Calculated properties

According to HSE06, cubic Sc$_{2}$HgS$_{4}$ in Fd-3m has a calculated band gap of 1.13 eV. According to r²SCAN+rVV10, Cs2CaCl3F in Immm has a calculated band gap of 6.02 eV. Experiment gives ZnP2 (P43212) a band gap of 2.18 eV (single crystal, 293 K). According to HSE06, alpha-zinc diphosphide has a calculated band gap of 2.16 eV. At the r²SCAN+D3(BJ) level, BeCu2GeS4 in Aem2 shows a calculated band gap of 1.05 eV. According to G0W0 with spin-orbit coupling, scheelite-type zirconium germanate has a calculated band gap of 6.33 eV. At the HSE06 level, tetragonal MgBaBr$_{4}$ in I4$_{1}$/a shows a calculated band gap of 5.52 eV. In experiments on unstrained InGaZnO4 (R-3m), the band gap is 3.27 eV (powder, optical gap). At the HSE06 level, rhombohedral IGZO in R3m (-3% (11-20) biaxial strain) shows a calculated band gap of 3.06 eV. According to LDA, triclinic C$_{16}$H$_{10}$CdN$_{4}$O$_{2}$ in P-1 has a calculated band gap of 2.47 eV.